Calculated properties

Calculations on tetragonal TiTa2Rh9 (P4/mmm, no. 123) with r2SCAN meta-GGA yield a theoretical Eg of 0.00 eV. Calculations on LaY3O6 (C2) with HSE06 hybrid DFT yield a theoretical Eg of 5.19 eV. With r2SCAN meta-GGA, we obtain for GaB2As3 (P63mc) (on the lattice of AlB2As3) (remark: doubtful: the gap is so narrow that the bands may be crossed or inverted) a theoretical Eg of 0.11 eV. Calculations on tetragonal Sc7Mg (I4mm, no. 107) with r2SCAN meta-GGA yield a theoretical Eg of 0.00 eV. With r2SCAN meta-GGA, we obtain for rhombohedral Ac3AsS3 (R3c, no. 161) a theoretical Eg of 1.51 eV. Calculations on orthorhombic Sr2Sb2O7 (Imma, no. 74) (-1.6% (001) biaxial strain) with PBEsol+D3(BJ) yield a theoretical Eg of 1.57 eV. Measurements on unstrained Sr2Sb2O7 (Imma) find a band gap of 3.86 eV (powder, UV-vis diffuse reflectance). With r2SCAN meta-GGA, we obtain for Ca3Rh2Ge2 (Pbcm) a theoretical Eg of 0.00 eV. Calculations on monoclinic In5GaAs2Sb4 (C2, no. 5) with HISS yield a theoretical Eg of 0.55 eV. Calculations on the (100) surface of tetragonal ZrTaSi (P4/nmm, no. 129) (3.8 Å thin film) with HISS yield a theoretical Eg of 0.00 eV. With mBJ, we obtain for tetragonal MgAg2SnS4 (I-42m, no. 121) a theoretical Eg of 1.47 eV. Calculations on Li2RaSiSe4 (I-42m) (on the lattice of Li2RaGeSe4) with MS0 yield a theoretical Eg of 2.77 eV. With HSE06 hybrid DFT, we obtain for monoclinic InVF4 (C2/c, no. 15) a theoretical Eg of 2.14 eV. With PBEsol+SOC, we obtain for cubic HfMnRuRh (F-43m, no. 216) a theoretical Eg of 0.00 eV. With HSE06 hybrid DFT, we obtain for rhombohedral SrFeBi2O6 (R3, no. 146) a theoretical Eg of 0.43 eV. With r2SCAN meta-GGA, we obtain for tetragonal Zr3FeRh2 (P4/mmm, no. 123) a theoretical Eg of 0.00 eV. Calculations on cubic Fr2BaSrF6 (Fm-3m, no. 225) with TPSS yield a theoretical Eg of 5.99 eV. Calculations on beta-Sn (+1.2% (100) biaxial strain) with PBEsol+SOC yield a theoretical Eg of 0.00 eV. As measured, unstrained Sn (I41/amd) has a band gap of 0 eV (a metal, no gap). With HSE06 hybrid DFT, we obtain for orthorhombic Y4SiSe3 (Cmmm, no. 65) a theoretical Eg of 0.00 eV. Calculations on rhombohedral Ag3AuSe2 (R32, no. 155) with HSE06 hybrid DFT yield a theoretical Eg of 0.61 eV. As measured, Ag3AuSe2 (I4132) has a band gap of 0.9 eV (powder, diffuse reflectance). With GW (G0W0@r2SCAN), we obtain for tetragonal Al2BiAs (I-42d, no. 122) a theoretical Eg of 1.63 eV. With HSE06 hybrid DFT, we obtain for monoclinic C7H5Cl2NS (P21/c, no. 14) a theoretical Eg of 3.79 eV. Calculations on tetragonal KBiF4 (I41/amd, no. 141) with HSE06 hybrid DFT yield a theoretical Eg of 5.93 eV. Calculations on delafossite-type CuNbN2 with HSE06 hybrid DFT yield a theoretical Eg of 1.16 eV. In experiments on CuNbN2 (R-3m), the optical gap is 1.3 eV (optical absorption onset). With HSE06 hybrid DFT, we obtain for cubic In4AsP3 (P-43m, no. 215) a theoretical Eg of 1.15 eV.